DFT results

compound	symmetry	lab value	theory	atomic volume [Å³/atom]
YbCaCs2F6	Fm-3m, cubic	-	PBE	19.8
TiK2S3	Cmcm, orthorhombic	-	r²SCAN+rVV10	25.9
GaCuLuO4	R3m, rhombohedral	-	r²SCAN	11.8
RuBaSb3	I4mm, tetragonal	-	r²SCAN+rVV10	26.4
Mo5Zn2Mg2N9	R3m, rhombohedral	-	r²SCAN	10.1
AlNi6Te2	I4mm, tetragonal	-	r²SCAN	14.3
ZrTi4C5	I4/m	-	PBE	10.8
ZnPdY	Pnma, orthorhombic	-	r²SCAN	19.4
CdNa2Ge2S6	Fdd2, orthorhombic	CdNa2Ge2S6 (Cc): volume = 23.99 Å³/atom (296 K, diffraction)	r²SCAN+rVV10	24.0
NiMg2H4	I-42m, tetragonal	NiMg2H4 (C2/m): volume = 9.81 Å³/atom (diffraction)	r²SCAN+rVV10	9.7
NiAs-type PdTe	-	volume = 21.17 Å³/atom (diffraction)	PET-OMAD-S (machine-learned potential)	21.1
BAlP2	P3m1, trigonal	-	PBE	16.1